Computed values

cubic MnO₂ (manganese(IV) oxide) (No. 227) | r2SCAN+U (remark: without LO-TO splitting) | top optical phonon: 645 cm-1; vs experiment: highest zone-centre phonon 640 cm⁻¹ (lambda, delithiated spinel, powder, ex situ Raman mapping)
tetragonal Hf₂Mg₂BaO₇ (No. 139), temp. 300 K | r²SCAN | lattice thermal conductivity: 4.0 W/(m K) | isotopically pure lattice thermal conductivity: 4.0 W/(m K) | lattice thermal conductivity in 100 nm grains: 3.2 W/(m K) | lattice thermal diffusivity: 1.5 mm²/s | isochoric heat capacity: 2.60 MJ/(m³ K) | heat capacity weighted anharmonic linewidth percent of frequency: 4.2
trigonal MoGeC₂ (No. 156), cell parameters taken from MoSiC₂ | GGA-PBEsol | density of states within about 0.2 eV of the Fermi level: 0.382 states/eV per atom
monoclinic SbTe₅ (No. 10) | r2SCAN-L | density of states within about 0.4 eV of the Fermi level: 0.450 states/eV per atom
CeAs (Fm-3m) | r2SCAN+rVV10 | plasma frequency: 1.56 eV | rms Fermi velocity: 1.58 ×10⁵ m/s | resistivity times mean free path: 62.5 ×10⁻¹⁶ Ω m² | spin polarisation of current: -45 %
triclinic MgCr₇S₁₂O₄₈ (No. 1) | r2SCAN+U | density: 3.02 g/cm³
tetragonal BaSi₂P₂ (No. 105), interstitial hydrogen | DD-RSH-CAM | transition level above valence band (+1/-1): 0.92 eV | transition level below conduction band (+1/-1): 0.40 eV
cubic PuAcRb₂O₆ (No. 225) | r²SCAN | net moment: 0.00 μB/atom
orthorhombic AgLaSrS₃ (No. 63) | r2SCAN+rVV10 shifted to the HSE06 gap | refractive index at 589 nm (along a): 2.60 | refractive index at 589 nm (along b): 2.54 | refractive index at 589 nm (along c): 2.55
rhombohedral BiTl₂CsBr₆ (No. 146) | r2SCAN+rVV10 | quadrupole coupling size (Bi): 11.1 MHz | highest NQR line (Bi): 1.84 MHz
trigonal GeSiC (No. 156), at 9 gigapascals | GGA-PBEsol | volume: 12.9 Å³/atom
rhombohedral GaAl₃Cr (No. 166) | GGA-PBEsol (remark: doubtful: the cell and its end members may not have kept one structure) | energy of mixing from CrGa4 and CrAl4 in the Im-3m structure: -7.751 meV/atom
rhombohedral HgNa₂KF₆ (No. 146) | r²SCAN | net moment: 0.10 μB/atom
triclinic C₃₀H₁₄CuF₈O₄ (No. 2) | r2SCAN+rVV10 | site moments (Cu): 0.65 μB
monoclinic Ni₂WTiSi₂ (No. 11), at 2.5 gigapascals | DFT-LDA | density of states within about 0.4 eV of the Fermi level: 0.623 states/eV per atom
triclinic Fe₃OF₅ (No. 1) | r2SCAN+U | net moment: 0.00 μB/atom